| Crystal | Space group | Method | Remark | Result | expt. |
|---|---|---|---|---|---|
| iron(II) metasilicate | C2/c, #15 | r²SCAN+U | - | shear modulus 39.7 GPa; elastic modulus (E) 103 GPa; Poisson ratio 0.29; volumetric mass density 3.93 g/cm^3; bulk modulus of elasticity 53.2 GPa; A^U 5.0 | bulk modulus 113 GPa (clinoferrosilite, C2/c, single crystal, isothermal, third-order Birch-Murnaghan fit, high-pressure phase extrapolated to zero pressure, high-pressure single-crystal XRD); FeSiO3 (Pbca): Poisson's ratio 0.28 (295 K, Voigt-Reuss-Hill average of measured elastic constants); FeSiO3 (ferrosilite): shear modulus 52 GPa (298 K, polycrystalline average); FeSiO3 (orthopyroxene, Pbca): density 4 g/cm³ (298 K) |
| hexaindium heptasulfide | P2₁/m, #11 | r²SCAN + SOC | The undoped crystal's own electrons and holes change the coefficient by 10 μV/K or more up to 10¹⁸ per cm³ at 600 K and up to 10¹⁹ at 900 K, and the second set's often at heavier doping and lower temperature too. Those values, of which some even have their sign reversed, hang on the gap, and on giving electrons and holes the same relaxation time. r2SCAN usually makes a gap too narrow. HSE06 gives these bands a gap of 0.81 eV | intrinsic thermopower along the most conductive direction at 300 K -273 μV/K; intrinsic thermopower along the most conductive direction at 600 K -161 μV/K; intrinsic thermopower along the most conductive direction at 900 K -132 μV/K; Seebeck coefficient α without doping (second most conductive axis, T = 300 K) 230 μV/K; Seebeck coefficient α without doping (second most conductive axis, T = 600 K) 151 μV/K; Seebeck coefficient α without doping (second most conductive axis, T = 900 K) 92 μV/K | - |
| YPdAl6 | P4/mmm | r2SCAN | - | yttrium 4d occupation number per atom 2.1; EF-referenced center of mass of the occupied Y 4d partial DOS -2.48 eV; palladium 4d occupation number per atom 9.3; EF-referenced center of mass of the occupied Pd 4d partial DOS -4.76 eV; aluminum 3p occupation number per atom 2.2; EF-referenced center of mass of the occupied Al 3p partial DOS -3.61 eV | - |
| TiMnTe₂ | Pmna, #53 | r²SCAN+rVV10 | - | formation energy -0.6 eV/atom | - |